DFT results

| compound | symmetry | case | method | remark | result | observed |
|---|---|---|---|---|---|---|
| SrCaSn | P-62m | - | DFT (r2SCAN) | - | convex hull distance ΔE_hull 31 meV per atom; atomisation energy per atom 3.16 eV atom⁻¹; crystallographic density Dx 3.88 g/cm3; formation energy with SOC -0.778 eV atom⁻¹ | - |
| hexagonal Zr4SnC3 | P6_3/mmc | - | DFT (r2SCAN) | - | tin electric field gradient (Vzz) -31.0 ×10²¹ V/m²; ηQ(Sn) 0.00 | - |
| monoclinic Y5Se | Cm | - | DFT (r2SCAN) | - | magnetic moment 0.25 μB per atom | - |
| Li3SnSiO4(BO3) | P21/m | - | r2SCAN shifted to the HSE06 gap | - | refractive index along the b axis at 589 nm 1.64; refractive index at 589 nm for light polarized at 24° to a 1.65; n (λ = 589 nm, E at 17° to c) 1.70 | - |
| tetragonal Cs3GdF6 | I4/m | - | hybrid DFT (HSE06) | - | theoretical band gap 7.74 eV | - |
| monoclinic Na4SrFe3P4O16 | Pm | - | a learned potential, harmonic, on a structure that the potential relaxed and DFT didn't | - | lowest zone-center optical phonon frequency (MLIP, imaginary shown as negative) 60 cm⁻¹; MLIP highest zone-center phonon frequency without the non-analytical correction 1221 cm⁻¹; lowest phonon frequency at cell-doubling wavevectors from a machine-learning potential (negative if imaginary) 21 cm⁻¹; most negative phonon frequency (MLIP, 0 if no imaginary modes) 0 cm⁻¹; phonon ω_max (MLIP) 1236 cm⁻¹; average phonon frequency from a machine-learning interatomic potential 432 cm⁻¹ | - |
| orthorhombic C7H7BrOS | P2_12_12_1 | - | r2SCAN+rVV10 | - | oxygen electric field gradient (Vzz) 16.3 ×10²¹ V/m²; ηQ(O) 0.28; absolute value of the nuclear quadrupole coupling constant of oxygen 10.1 MHz; highest zero-field quadrupole resonance frequency of the O nuclei 2.99 MHz; sulfur electric field gradient (Vzz) -19.2 ×10²¹ V/m²; ηQ(S) 0.27 | - |
| Hf3Re2Tl | P4/mmm | - | DFT (r2SCAN) | - | ε2^inter(0.5 eV) 9.1; ε2^inter(0.75 eV) 23; ε2^inter(1 eV) 21; ε2^inter(1.25 eV) 20; ε2^inter(1.5 eV) 16; ε2^inter(2 eV) 21 | - |
| tetragonal Ag3SbS4 | I-42m | electrons as charge carriers | HSE06 with spin–orbit coupling | - | (PF/τ)_max (600 K, abs(S) ≥ 100 μV/K) 4.4 ×10¹⁰ W/(m K² s); (PF/τ)_max (900 K, abs(S) ≥ 100 μV/K) 8.8 ×10¹⁰ W/(m K² s) | - |
| tetragonal ZnMnAl4Se8 | P-4 | - | r2SCAN+rVV10 | - | average Zn vibrational frequency ωav 141 cm⁻¹; average Mn vibrational frequency ωav 167 cm⁻¹; average Al vibrational frequency ωav 314 cm⁻¹; average Se vibrational frequency ωav 150 cm⁻¹ | - |
| monoclinic TcOCl4 | P2_1/c | - | r2SCAN+rVV10 | - | convex hull distance ΔE_hull 0.0 meV per atom; atomisation energy per atom 3.46 eV atom⁻¹; crystallographic density Dx 3.03 g/cm3 | - |
| monoclinic strontium magnesium disilicate | P2_1/c | - | DFT (r2SCAN) | - | r2SCAN-calculated gap in the absence of spin-orbit effects 5.26 eV | Sr2MgSi2O7 (P-421m): optical gap = 7.0 eV (roughly, between 10 K and room temperature, from the excitation spectra of Eu²⁺) |
| BaCa2Mg | - | (110)-oriented film, about 12 Å thick (on the ordered crystal's own axes) | DFT (r2SCAN) | - | vacuum work function 2.66 eV | - |
| orthorhombic Mg3Ti2O7 | Cmc2_1 | - | DFT (r2SCAN) | - | G 89.1 GPa; modulus of elasticity in tension 228 GPa; Poisson ratio (ν) 0.28; crystallographic density Dx 3.85 g/cm3; bulk modulus −V(∂P/∂V) 170 GPa; AU 0.24 | - |
| tetragonal Sc2TiSnN | P4/mmm | arsenic-on-nitrogen substitution (As_N), 1 in 6 | DFT (PBEsol) | - | substitution energy 3.78 eV | - |
| ScHf4Co5 | P4/mmm | - | DFT (r2SCAN) | - | magnetic moment 0.41 μB per atom | - |
| orthorhombic Mg8CoAg2 | Immm | - | DFT (r2SCAN) | - | magnetic moment 0.00 μB per atom | - |
| tetragonal FrK2PdF5 | P4/mbm | - | hybrid DFT (HSE06) | - | theoretical minimum direct band gap 4.61 eV; theoretical energy gap including spin-orbit interaction 4.49 eV; theoretical direct band gap with SOC 4.49 eV | - |
| diamond-cubic Ge | Fd-3m | C on Ge's site next to a vacancy of Ge | hybrid DFT (HSE06) | - | (-1/0) charge transition level above the VBM 0.19 eV; (-1/0) charge transition level below the CBM 0.56 eV; (-2/-1) charge transition level above the VBM 0.41 eV; (-2/-1) charge transition level below the CBM 0.34 eV; (-3/-2) charge transition level above the VBM 0.61 eV; (-3/-2) charge transition level below the CBM 0.14 eV | - |
| orthorhombic Mg4NiBi | Immm | - | DFT (r2SCAN) | - | reflectance at 450 nm 61 %; reflectance at 550 nm 62 %; reflectance at 633 nm 62 %; reflectance at 650 nm 62 % | - |
| orthorhombic La2NBr2F | Ibam | - | r2SCAN with HSE06 band edges | - | p-type pinning level above the valence band edge 1.62 eV; n-type pinning energy below the conduction band minimum -0.13 eV | - |
| tetragonal CuAuSb | P4/nmm | - | DFT (r2SCAN) | - | Bader volume averaged over Cu sites 11.8 Å³; Bader volume averaged over Au sites 21.9 Å³; Bader volume averaged over Sb sites 22.2 Å³ | - |
| tetragonal Sc5Rh4Zn | P4/mmm | - | DFT (r2SCAN) | - | plasma frequency 4.00 eV; root mean square (RMS) electron velocity on the Fermi surface 5.48 ×10⁵ m/s; λ × ρ0 18.1 ×10⁻¹⁶ Ω m²; plasma frequency along the direction where it is lowest 3.79 eV; maximum plasma frequency 4.10 eV; best-axis ρλ 16.3 ×10⁻¹⁶ Ω m² | - |
| monoclinic Mg5ZnO6 | C2/m | vacancy on the magnesium sublattice (V_Mg), site 4g at 0 0.33 0 | r2SCAN with HSE06 band edges | further charges may be stable | zero-phonon line (ZPL) for electron capture at q = -1 3.84 eV; structural relaxation energy after a defect of charge -1 captures an electron 0.88 eV; mean energy of the phonons coupled to electron capture by a center of charge -1 73 meV; lower bound on the Huang–Rhys factor S for electron capture in charge state -1 12.0; classical nonradiative multiphonon (NMP) barrier for electron capture in charge state -1 2.48 eV; emission peak energy for radiative electron capture in charge state -1 2.96 eV | - |
| rocksalt strontium selenide | - | sodium-on-strontium substitution (Na_Sr) | r2SCAN+rVV10 with HSE06 band edges | further charges may be stable | unpaired-spin count for q = 0 1; unpaired-spin count for q = -1 0.00 | - |
| Ba6Er2Ga4O15 | P2/c | - | DFT (r2SCAN) | - | Ba 5p orbital occupancy per atom 5.9; centroid of the occupied Ba 5p PDOS (E_VBM = 0) -10.43 eV; Er 5d orbital occupancy per atom 1.4; centroid of the occupied Er 5d PDOS (E_VBM = 0) -2.10 eV; Ga 4s orbital occupancy per atom 0.5; centroid of the occupied Ga 4s PDOS (E_VBM = 0) -4.84 eV | - |
| rhombohedral KInAl2Cl8 | R-3 | - | r2SCAN+rVV10 | - | electron effective mass m* 0.81 m0 | - |
| orthorhombic manganese titanate | Cmcm | - | r2SCAN+U | - | Bader volume averaged over Mn sites 12.2 Å³; Bader volume averaged over Ti sites 7.8 Å³; Bader volume averaged over O sites 17.6 Å³ | - |
| monoclinic tantalum diselenide | C2/m | - | hybrid DFT (HSE06) | - | theoretical minimum direct band gap 0.83 eV; theoretical energy gap including spin-orbit interaction 0.59 eV; theoretical direct band gap with SOC 0.84 eV | TaSe2 (2H, P63/mmc): band gap = 0 eV (a metal, no gap) |
| trigonal YPdTeO6 | P-31c | - | r2SCAN shifted to the HSE06 gap | - | theoretical absorption onset energy minus bandgap 0.09 eV; direct absorption edge (α = 10 μm⁻¹) 2.29 eV; direct absorption coefficient at 589 nm 0.00 per μm; η_max of an ideal 0.5 μm thick solar cell (direct transitions only) 12.3 % | - |
| tetragonal SrHfIr2Al | I-4m2 | - | DFT (PBEsol) | - | resistivity ρ at 300 K 23.4 μΩ cm | - |
| cubic YMgZn2 | Fm-3m | - | DFT (r2SCAN) | - | elastic stiffness constant C11 105 GPa; elastic stiffness constant C12 46.2 GPa; elastic stiffness constant C44 54.1 GPa | - |